YCu5S4 in C2/c, no. 15, no spin; PBE; formation energy from the elements -0.63 eV atom⁻¹
corundum-type In2O3 in R-3c, -2.4% biaxial strain in the (0001) plane, other dimensions held; PBEsol; static εr 11.4
ScBeC2 in Amm2, no. 38; r²SCAN; net magnetic moment μ 0.00 Bohr magnetons per atom
Ti2CS MAX phase, Vac_C[0] center; r²SCAN; total magnetic moment difference (cell with one vacancy minus perfect cell) 0.00 Bohr magnetons
chalcopyrite LiAlTe2; HSE06; net magnetic moment μ 0.00 Bohr magnetons per atom
hexagonal ReB2, -1% uniaxial strain along [0001]; PBE; mean atomic volume 9.1 Å³/atom; vs experimental value: unstrained ReB2 (P63/mmc): volume = 9.08 Å³/atom (diffraction)
Cu3Sn in Fm-3m, no. 225, on the lattice of Cu3Al; LDA; near-Fermi-level density of states (DOS, window half-width ≈ 0.2 eV) 0.185 states/eV per atom; mean Fermi velocity ⟨vF⟩ 13.38 10⁵ m/s
SrMgTaN3 in Cc, no. 9; r²SCAN; maximum electromechanical coupling coefficient k_t² 2.0 %; maximum longitudinal piezoelectric strain coefficient 7.3 pC/N; maximum longitudinal piezoelectric stress coefficient 0.60 C m⁻²; maximum effective transverse piezoelectric coefficient e31,f 0.71 C m⁻²; largest g33 over all crystal orientations 65.6 mV m/N; maximum energy harvesting figure of merit e31,f²/ε 4.8 GPa
Cs2NiI6 in I4/mmm; r2SCAN+rVV10; formation energy from the elements -0.87 eV atom⁻¹
YMgRh4 in P63mc, no. 186; PBEsol; formation energy from the elements -0.52 eV atom⁻¹
SrSn2P2 in R-3m, no. 166; r²SCAN; net magnetic moment μ 0.00 Bohr magnetons per atom
Th2Pb in I4/mmm; r²SCAN; crystallographic density Dx 11.58 g/cm³; ΔE vs. competing phases 22 meV per atom; E_coh 5.25 eV atom⁻¹; DOS at the Fermi level 0.69 per eV per atom
Th3IrPt2Ga3 in P-62m, no. 189; r²SCAN; crystallographic density Dx 13.03 g/cm³; ΔE vs. competing phases -6 meV per atom; E_coh 6.07 eV atom⁻¹; DOS at the Fermi level 0.59 per eV per atom
Sc2Ti3CN4 in R-3m, no. 166; PBEsol; mean atomic volume 10.1 Å³/atom
Gd2Au2Sn in P42/mnm, no. 136; r²SCAN; crystallographic density Dx 11.46 g/cm³; ΔE vs. competing phases 36 meV per atom; E_coh 4.49 eV atom⁻¹; DOS at the Fermi level 0.44 per eV per atom
AlZrTe in I4/mmm; r2SCAN+rVV10; net magnetic moment μ 0.00 Bohr magnetons per atom
YGa2 in P6/mmm, no. 191; revPBE; computed band-gap energy 0.00 eV; vs experimental value: band gap = 0 eV (C32, a metal, no gap)
VCl2·2H2O in C2/m, no. 12; r2SCAN+U+rVV10; crystallographic density Dx 2.39 g/cm³; ΔE vs. competing phases -25 meV per atom
Na6FeCl8 in Fm-3m, no. 225; r2SCAN+U (remark: the magnetic order is undecided); maximum local magnetic moment 3.64 Bohr magnetons; magnetisation μ0M 0.00 T; energy gain of the FM state over the most stable alternative spin configuration 0.0 meV per magnetic atom
NaNbSe2 in P63/mmc, no. 194; PBEsol; a-axis lattice constant 3.515 Å; c-axis length 14.92 Å; crystallographic density Dx 5.696 g/cm³; ⟨dNN⟩ 2.683 Å; vs experimental value: a = 3.476, c = 15.366 Å (diffraction)
Bi3S4Br in C2/m, no. 12; r2SCAN+rVV10; mean atomic volume 25.1 Å³/atom
delafossite CuAlO2 in R-3m; PBEsol; compression modulus 182 GPa; vs experimental value: bulk modulus = 200 GPa (high-pressure X-ray diffraction)
MnSi(BO3)2 in R-3, no. 148; r2SCAN+U; crystallographic density Dx 3.84 g/cm³
B1 ZrC, +2.25% shear strain between [110] and [001]; LDA; computed band-gap energy 0.00 eV
KB4O6F in R3, no. 146; HSE06; computed band-gap energy 7.15 eV
Nb5AlSn3 in Imm2, no. 44; r²SCAN; crystallographic density Dx 8.03 g/cm³; ΔE vs. competing phases 131 meV per atom; E_coh 5.19 eV atom⁻¹; DOS at the Fermi level 0.37 per eV per atom
Na3LiCl4 in Pm-3m; PBEsol (remark: doubtful: the cell and its end members may not have kept one structure); mixing enthalpy with respect to Fm-3m LiCl and Fm-3m NaCl 26.16 meV per atom
Sn4P3 in R-3m, no. 166; PBEsol with the coupling to phonons; electronic specific heat coefficient γ 6.34 mJ/(mol K²)
CuAlSnS4 in I-4; r²SCAN; net magnetic moment μ 0.00 Bohr magnetons per atom
Fe2O(PO4)F in Cc, no. 9; PBE; mean atomic volume 18.9 Å³/atom
MnAuSb in F-43m; r²SCAN; maximum local magnetic moment 4.35 Bohr magnetons; magnetisation μ0M 0.00 T; magnitude of the spin polarisation of the Fermi-level density of states 0.0 %; energy gain of the FM state over the most stable alternative spin configuration -40 meV per magnetic atom; vs experimental value: ordered moment = 4.2 μB (for Mn)
CaPSe3 in P21/c, no. 14; PBE; net magnetic moment μ 0.00 Bohr magnetons per atom